{"compound": "CrSbO3", "space_group": "R3m, rhombohedral", "method": "r²SCAN+U", "maximum atomic magnetic moment μ_max [Bohr magnetons]": 2.38, "μ_0M [T]": 0.00, "FM stabilisation energy against the most favourable competing order [meV per magnetic atom]": -6}
{"compound": "Au", "space_group": "Im-3m", "method": "DFT (PBEsol)", "bulk modulus B_0 [GPa]": 175, "experiment": "Au (fcc, Fm-3m): bulk modulus = 167 GPa (commercial purity)"}
{"compound": "Ni2SbTe2", "space_group": "P-3m1, trigonal", "method": "r²SCAN+rVV10", "E_f [eV/atom]": -0.08}
{"compound": "SrFe2O4", "space_group": "Cmc21, orthorhombic", "method": "hybrid DFT (HSE06)", "magnetization M [μB per atom]": 0.00}
{"compound": "TlAgSe", "space_group": "P63/mmc, hexagonal", "method": "r²SCAN+rVV10", "calculated density [g/cm3]": 8.47, "cohesive energy E_c [eV/atom]": 3.03, "density of states at the Fermi energy [per eV per atom]": 0.004, "experiment": "TlAgSe (TiNiSi type, Pnma): density = 8.93 g/cm³ (X-ray diffraction)"}
{"compound": "Sn5S9Se", "system": "sheet, +3% biaxial strain in its plane", "method": "DFT (PBE)", "harmonic mean of the directional hole effective masses [m_e]": 0.499}
{"compound": "Ir", "system": "+3.6% uniaxial strain along [001]", "method": "GFN1-xTB (tight binding)", "V/N [Å³/atom]": 15.5, "experiment": "unstrained Ir (Fm-3m): volume = 14.15 Å³/atom (diffraction)"}
{"compound": "OsGe4P4", "space_group": "P1, triclinic", "method": "hybrid DFT (HSE06)", "computed electronic band gap [eV]": 1.84}
{"compound": "Y3Rh9Sn3Si2", "space_group": "P-62m", "method": "DFT (r2SCAN)", "calculated density [g/cm3]": 9.28, "ΔE vs. competing phases [meV atom⁻¹]": -64, "cohesive energy E_c [eV/atom]": 5.66, "density of states at the Fermi energy [per eV per atom]": 0.18}
{"compound": "Li5SrSi2", "space_group": "R-3m", "method": "DFT (r2SCAN)", "magnetization M [μB per atom]": 0.00}
{"compound": "NiZrTe5", "space_group": "Cmcm, orthorhombic", "method": "r²SCAN+rVV10", "calculated density [g/cm3]": 6.87, "ΔE vs. competing phases [meV atom⁻¹]": 57, "cohesive energy E_c [eV/atom]": 3.87, "density of states at the Fermi energy [per eV per atom]": 0.39}
{"compound": "NOCl2", "space_group": "P21, monoclinic", "method": "r²SCAN+D4", "ΔE vs. competing phases [meV atom⁻¹]": 100}
{"compound": "Sr3CaSn2", "space_group": "P42/mcm, tetragonal", "method": "DFT (r2SCAN)", "calculated density [g/cm3]": 3.65, "ΔE vs. competing phases [meV atom⁻¹]": 51, "cohesive energy E_c [eV/atom]": 3.06}
{"compound": "CsNi3S4", "space_group": "P6/mmm, hexagonal", "method": "r²SCAN+rVV10", "remark": "the magnetic order is undecided", "magnetization M [μB per atom]": 0.12}
{"compound": "D022 TiAl3", "method": "PET-OMat-S (machine-learned potential)", "frequency of the lowest Γ-point optical mode (negative values denote imaginary frequencies) [cm-1]": 200.1}
{"compound": "Ca(ClO2)2", "space_group": "Ccce, orthorhombic", "method": "r²SCAN+rVV10", "calculated density [g/cm3]": 2.96, "ΔE vs. competing phases [meV atom⁻¹]": 232, "cohesive energy E_c [eV/atom]": 3.33, "experiment": "Ca(ClO2)2 (phase not stated): density = 2.71 g/cm³ (298 K)"}
{"compound": "MgLu", "space_group": "R-3m, rhombohedral", "method": "DFT (LDA)", "V/N [Å³/atom]": 23.6, "experiment": "MgLu (Pm-3m): volume = 25.89 Å³/atom (diffraction)"}
{"compound": "NbSiAs(100)", "space_group": "P4/nmm, tetragonal", "system": "5.2 Å film", "method": "DFT (PBEsol)", "electron work function [eV]": 4.60}
{"compound": "Ta2Ni7Ga3", "space_group": "P-3m1, trigonal", "method": "DFT (r2SCAN)", "calculated density [g/cm3]": 10.93, "ΔE vs. competing phases [meV atom⁻¹]": 78, "cohesive energy E_c [eV/atom]": 5.05, "density of states at the Fermi energy [per eV per atom]": 0.48}
{"compound": "SnPb2S2Se", "space_group": "I4/mmm", "method": "DFT (r2SCAN)", "V/N [Å³/atom]": 26.9}
{"compound": "CaMn6O10", "space_group": "C2, monoclinic", "method": "PBE+U", "E_f [eV/atom]": -2.06}
{"compound": "MoB3", "space_group": "R-3m, rhombohedral", "method": "DFT (r2SCAN)", "E_f [eV/atom]": -0.33}
{"compound": "rock-salt MgTe", "system": "+1.5% biaxial strain in the (001) plane", "method": "WC", "E_strain [meV atom⁻¹]": 3.723, "avg. in-plane stress (+ = tension) [GPa]": 1.520}
{"compound": "CsMnBr3", "space_group": "P63/mmc, hexagonal", "method": "r²SCAN+rVV10", "V/N [Å³/atom]": 31.6, "experiment": "volume = 32.76 Å³/atom (diffraction)"}